First-principles data

- AgCu2Ge (No. 225): r2SCAN E_f 0.15 eV/atom
- zavaritskite (BiFO): r2SCAN ρ_calc 9.31 g cm⁻³, formation energy ΔEcp relative to the most competing phases -23 meV per atom, atomisation energy per atom 3.94 eV/atom [measured: density = 9.1 g/cm³ (E0_1 type)]
- PtS8Sn3 (No. 166): vdW-DF lowest zone-centre optic mode frequency (negative when imaginary) 66.89 1/cm
- CrTeI (I41md): r2SCAN+rVV10 E_f -0.54 eV/atom
- C2Hf2NTa (No. 164): PBEsol lowest zone-centre optic mode frequency (negative when imaginary) 107.1 1/cm, phonon-induced electrical resistivity parallel to the basal plane at 300 K 14.97 uOhm cm, ρph(300 K) along c 23.04 uOhm cm, total EPC strength λ 0.517, electronic MFP λe (T = 300 K) 7.293 nm
- BaNO3Re (No. 76): r2SCAN electronic part of the relative permittivity at the r²SCAN level 3.47
- AgO2 (No. 136): PBE bulk elastic modulus 130 GPa
- BaF2 (No. 136): r2SCAN E_f -4.03 eV/atom [measured: BaF2 (Fm-3m): formation enthalpy = -4.1703 eV/atom (298 K)]
- Ag4Cd2Sr (No. 136): r2SCAN ρ_calc 8.25 g cm⁻³, formation energy ΔEcp relative to the most competing phases 32 meV per atom, atomisation energy per atom 2.37 eV/atom, DOS at EF 0.38 per eV per atom
- L12 LaSn3 (No. 221): SCAN average volume per atom 27.4 Å^3/atom [measured: volume = 27.17 Å³/atom (diffraction)]
- LiMgN (No. 216): PBEsol lowest zone-centre optic mode frequency (negative when imaginary) 445.9 1/cm, orientationally averaged electronic relative permittivity εr,∞ 5.014, lattice thermal conductivity at 300 K, averaged over x, y and z 20.43 W/(m·K), lattice thermal conductivity (κxx + κyy + κzz)/3 at 300 K with one isotope per element 21.20 W/(m·K), directionally averaged long-wavelength refractive index 2.239, birefringence (ne − no) 0.000
- Al2CaGd2O7 (No. 139): r2SCAN computed band gap Eg 3.80 eV
- La2LiO6P (No. 13): r2SCAN ρ_calc 5.07 g cm⁻³, formation energy ΔEcp relative to the most competing phases 48 meV per atom, atomisation energy per atom 6.19 eV/atom
- C3CuFe2N3 (No. 36): r2SCAN largest site-resolved magnetic moment 2.71 μB, magnetic polarization J 0.68 T, spin polarization ratio at the Fermi energy (absolute value) 99 %, energy by which FM order is favored over the best competing order 14.8 meV per magnetic atom
- Ti3O (P6322): r2SCAN ρ_calc 4.89 g cm⁻³, formation energy ΔEcp relative to the most competing phases 11 meV per atom, atomisation energy per atom 5.74 eV/atom, DOS at EF 0.81 per eV per atom
- Ga4LaPt (No. 63), spin-unpolarized: r2SCAN ρ_calc 8.76 g cm⁻³, atomisation energy per atom 4.24 eV/atom, DOS at EF 0.28 per eV per atom
- Ba3Ge3H2 (No. 12): r2SCAN+rVV10, from the Fermi surface directionally averaged Drude plasma energy 1.58 eV
- β-ClCo2H3O3: r2SCAN largest site-resolved magnetic moment 2.60 μB, magnetic polarization J 0.36 T, energy by which FM order is favored over the best competing order -6 meV per magnetic atom
- β-AgI (P63mc), at 2 GPa: GFN1-xTB (tight binding) lowest zone-centre optic mode frequency (negative when imaginary) 25.79 1/cm
- fluorite-type CoSi2, [001] axis strained uniaxially by +0.75%: PBEsol ρ_calc 5.091 g cm⁻³, average nearest-neighbor distance 2.302 Å, shortest center-to-vertex distance in the Si coordination polyhedron 2.302 Å, distance from Si to its farthest first-shell neighbor 2.302 Å, average strain perpendicular to the loading direction -0.282 % [measured: unstrained CoSi2 (cubic, Fm-3m): density = 4.95 g/cm³]
- Mo: PBE density of states within about 0.4 eV of the Fermi energy 0.667 states/eV per atom
- NbRe (No. 221): r2SCAN E_f -0.36 eV/atom
- sinoite (N2OSi2), [010] axis strained uniaxially by +3%: PBE0@PBE computed minimum direct band gap 7.178 eV
- CoI2 (No. 115): r2SCAN+rVV10 ρ_calc 5.00 g cm⁻³, atomisation energy per atom 2.88 eV/atom [measured: CoI2 (P-3m1): cohesive energy = 2.52 eV per atom (heats of formation); CoI2 (β): density = 5.45 g/cm³ (298 K)]